{"formula": "Y2Co", "sg": "C2/m", "xc": "r2SCAN", "principal EFG component Vzz at the Co site [×10²¹ V/m²]": -3.15, "EFG asymmetry parameter η at the Co site": 0.54, "abs(CQ) for Co [MHz]": 32.0, "highest pure quadrupole resonance frequency of cobalt [MHz]": 6.64}
{"formula": "wurtzite AlN", "sg": "P63mc", "case": "Li on Al's site next to O on N's site", "xc": "HSE06", "remark": "shallow levels aren't counted", "most positive stable net charge [e]": 1, "lowest stable charge state [e]": -1}
{"formula": "chalcopyrite AGS", "sg": "#122", "xc": "PET-OMAD-S+D3(BJ) (machine-learned potential)", "mean atomic volume [A^3/atom]": 20.3, "experimental value": "volume 21.30 Å³/atom (diffraction)"}
{"formula": "YRh3Ge2", "sg": "#191", "xc": "r2SCAN", "spectral reflectance R(λ) at 450 nm [%]": 40, "spectral reflectance R(λ) at 550 nm [%]": 59, "spectral reflectance R(λ) at 633 nm [%]": 68, "spectral reflectance R(λ) at 650 nm [%]": 67}
{"formula": "NbV3Se6Te2", "sg": "#156", "xc": "rev-vdW-DF2", "D(E) averaged from about 0.4 eV below to about 0.4 eV above EF [states/eV per atom]": 0.605, "spin polarization near the Fermi level [%]": -12.90, "maximum local spin moment [μB]": 0.907}
{"formula": "SiAsTe3", "sg": "R-3", "xc": "r²SCAN+rVV10", "incompressibility [GPa]": 28}
{"formula": "RhNiCu2Al4", "sg": "#5", "case": "iron-for-nickel substitution, site fraction 1/4", "xc": "r2SCAN", "ΔE_sub [eV]": 0.80}
{"formula": "Cu2TiSe2Te", "sg": "#44", "case": "+3% equibiaxial strain in (001)", "xc": "SCAN+rVV10", "direction-averaged hole mass mh (harmonic mean) [m0]": 0.581}